Formula, Space group, System, measured, Theory, Remark, Result
Ir2Si, "Pnma, orthorhombic", for T = 600 K, -, r2SCAN, -, phonon frequency below which 50% of the heat is carried 68 cm-1; phonon frequency below which 90% of the heat is carried 149 cm-1
NdRh3B2, "P6/mmm, hexagonal", -, volume = 13.33 Å³/atom (diffraction), r2SCAN, -, volume 13.4 Å³/atom
La2Rh4In3, Cmce, -, -, r2SCAN, -, ρλ along the worst axis 38.5 ×10⁻¹⁶ Ω m²
SrV4O9, "P4/n, tetragonal", for T = 600 K, -, r2SCAN+U, -, median MFP of heat-carrying phonons 21 nm; median vg of heat-carrying phonons 3.1 km/s; median lifetime of heat-carrying phonons 6.1 ps
PrBi, Fm-3m, -, -, r2SCAN + spin-orbit coupling, "The undoped crystal's own electrons and holes change the coefficient by 10 μV/K or more up to 10²⁰ per cm³ at 300 K, up to 10²¹ at 600 K and up to 10²¹ at 900 K, and the second set's often at heavier doping and lower temperature too. Those values, of which some even have their sign reversed, hang on the overlap, and on giving electrons and holes the same relaxation time. r2SCAN can close a real gap. In the DFT code and without spin-orbit coupling, HSE06 gives these bands no gap", "S (undoped, 300 K) -13 μV K⁻¹; S (undoped, 600 K) -23 μV K⁻¹; S (undoped, 900 K) -27 μV K⁻¹"
PdAg3, Pmmn, -, -, r2SCAN, -, "mean ε2 over 800–2500 nm (interband only, no Drude term) 8.6"
Y2Ni3IrGa4, "P-4m2, tetragonal", -, -, r2SCAN, -, shortest Ni–Ga bond length 2.33 Å; shortest Ir–Ga bond length 2.44 Å; shortest Y–Ga bond length 3.09 Å
α-KMo2O2(PO4)(P2O7), -, -, -, r2SCAN+U, has imaginary modes; without LO-TO splitting, maximum zone-center phonon frequency (no LO-TO splitting) 1228 cm-1
chalcopyrite cadmium silicon phosphide, -, Cd-on-P antisite defect (Cd_P), -, DD-RSH-CAM, further charges may be stable, (0/-1) acceptor level above the valence band 1.55 eV; (0/-1) acceptor level below the conduction band 0.49 eV
NaAlSi, "P4/nmm, tetragonal", -, -, r2SCAN + spin-orbit coupling, "The undoped crystal's own electrons and holes change the coefficient by 10 μV/K or more up to 10²¹ per cm³ at 300 K, up to 10²¹ at 600 K and up to 10²¹ at 900 K, and the second set's often at heavier doping and lower temperature too. Those values hang on the overlap, and on giving electrons and holes the same relaxation time. r2SCAN can close a real gap. HSE06 gives these bands no gap", "S (undoped, 300 K) 42 μV K⁻¹; S (undoped, 600 K) 55 μV K⁻¹; S (undoped, 900 K) 55 μV K⁻¹"
Na4Au2BiSb, "Amm2, orthorhombic", -, -, r2SCAN+rVV10, -, calculated band-gap energy 0.53 eV
Li2Ca3BiO6, "C2/m, monoclinic", -, -, HSE06, -, calculated band-gap energy 0.43 eV
C14H28CoN2O12, "P-1, triclinic", -, -, r2SCAN+U+rVV10, -, modulus of rigidity 10.1 GPa; E 26.3 GPa; Poisson ratio 0.30; crystallographic density Dx 1.65 g/cc; bulk modulus (K) 18.5 GPa; universal elastic anisotropy index 7.4
Ba5Ta4O15, "P-3m1, trigonal", biaxially strained by +2% in the (0001) plane, -, PBEsol, -, strain energy 9.295 meV atom⁻¹; half-trace of the in-plane stress tensor (compression negative) 5.152 GPa
calcium pentafluoroaluminate, "P2_12_12_1, orthorhombic", -, CaAlF5 (C2/c): volume = 13.09 Å³/atom (diffraction), r2SCAN, -, volume 11.8 Å³/atom
Ba2H2O2BrCl, "P3m1, trigonal", superlattice period 1 + 1, -, HSE06, -, average electron effective mass 0.40 m_0